CrIr4 (I4/m, #87) by r²SCAN (remark: metallic, and in good metals electrons carry most of the heat) => bulk-to-shear modulus ratio 1.52, speed of longitudinal sound waves 5.49 km s⁻¹, transverse elastic wave velocity v_t 3.25 km s⁻¹, v_m 3.60 km s⁻¹, characteristic Debye temperature Θ 445 K, amorphous limit of the lattice thermal conductivity 1.2 W/m-K
Sr4InSnN2 (Amm2, #38) by r²SCAN+rVV10 (remark: metallic, and in good metals electrons carry most of the heat) => bulk-to-shear modulus ratio 1.57, speed of longitudinal sound waves 4.07 km s⁻¹, transverse elastic wave velocity v_t 2.39 km s⁻¹, v_m 2.65 km s⁻¹, characteristic Debye temperature Θ 269 K, amorphous limit of the lattice thermal conductivity 0.57 W/m-K
Ba5AlIr2O11 (Pnma) by r²SCAN => bulk-to-shear modulus ratio 2.15, speed of longitudinal sound waves 4.54 km s⁻¹, transverse elastic wave velocity v_t 2.43 km s⁻¹, v_m 2.72 km s⁻¹, characteristic Debye temperature Θ 322 K, amorphous limit of the lattice thermal conductivity 0.83 W/m-K
CoRu2Ir9 (P4/mmm, #123) by r²SCAN (remark: metallic, and in good metals electrons carry most of the heat) => bulk-to-shear modulus ratio 1.54, speed of longitudinal sound waves 5.74 km s⁻¹, transverse elastic wave velocity v_t 3.38 km s⁻¹, v_m 3.75 km s⁻¹, characteristic Debye temperature Θ 465 K, amorphous limit of the lattice thermal conductivity 1.2 W/m-K
Ir4Au2B3 (Amm2) by r²SCAN (remark: metallic, and in good metals electrons carry most of the heat) => bulk-to-shear modulus ratio 4.06, speed of longitudinal sound waves 4.35 km s⁻¹, transverse elastic wave velocity v_t 1.87 km s⁻¹, v_m 2.12 km s⁻¹, characteristic Debye temperature Θ 271 K, amorphous limit of the lattice thermal conductivity 0.83 W/m-K
Sr4YZn5 (P4/mmm) by r²SCAN (remark: metallic, and in good metals electrons carry most of the heat) => bulk-to-shear modulus ratio 1.56, speed of longitudinal sound waves 3.65 km s⁻¹, transverse elastic wave velocity v_t 2.15 km s⁻¹, v_m 2.38 km s⁻¹, characteristic Debye temperature Θ 234 K, amorphous limit of the lattice thermal conductivity 0.48 W/m-K
Ta4Nb5 (I4/mmm, #139) by r²SCAN (remark: metallic, and in good metals electrons carry most of the heat) => bulk-to-shear modulus ratio 4.03, speed of longitudinal sound waves 4.54 km s⁻¹, transverse elastic wave velocity v_t 1.96 km s⁻¹, v_m 2.21 km s⁻¹, characteristic Debye temperature Θ 251 K, amorphous limit of the lattice thermal conductivity 0.68 W/m-K
Ag2HgSiTeSe3 (Cm, #8) by r²SCAN+rVV10 => bulk-to-shear modulus ratio 3.09, speed of longitudinal sound waves 2.96 km s⁻¹, transverse elastic wave velocity v_t 1.41 km s⁻¹, v_m 1.58 km s⁻¹, characteristic Debye temperature Θ 158 K, amorphous limit of the lattice thermal conductivity 0.36 W/m-K
Ta5Nb4W (P4/mmm, #123) by r²SCAN (remark: metallic, and in good metals electrons carry most of the heat) => bulk-to-shear modulus ratio 3.85, speed of longitudinal sound waves 4.43 km s⁻¹, transverse elastic wave velocity v_t 1.95 km s⁻¹, v_m 2.20 km s⁻¹, characteristic Debye temperature Θ 251 K, amorphous limit of the lattice thermal conductivity 0.68 W/m-K
LuNi4B (P6/mmm, #191) by r²SCAN (remark: metallic, and in good metals electrons carry most of the heat) => bulk-to-shear modulus ratio 2.12, speed of longitudinal sound waves 5.51 km s⁻¹, transverse elastic wave velocity v_t 2.96 km s⁻¹, v_m 3.31 km s⁻¹, characteristic Debye temperature Θ 433 K, amorphous limit of the lattice thermal conductivity 1.2 W/m-K
bismuthinite (Bi2S3) by r²SCAN+rVV10 => bulk-to-shear modulus ratio 1.90, speed of longitudinal sound waves 3.01 km s⁻¹, transverse elastic wave velocity v_t 1.67 km s⁻¹, v_m 1.86 km s⁻¹, characteristic Debye temperature Θ 190 K, amorphous limit of the lattice thermal conductivity 0.41 W/m-K; vs experiment: longitudinal speed of sound 2.864 km/s, transverse speed of sound 1.6 km/s, mean speed of sound 1.781 km/s
Mg2Pd9Cu (P4/mmm, #123) by r²SCAN (remark: metallic, and in good metals electrons carry most of the heat) => bulk-to-shear modulus ratio 3.42, speed of longitudinal sound waves 4.63 km s⁻¹, transverse elastic wave velocity v_t 2.12 km s⁻¹, v_m 2.39 km s⁻¹, characteristic Debye temperature Θ 290 K, amorphous limit of the lattice thermal conductivity 0.82 W/m-K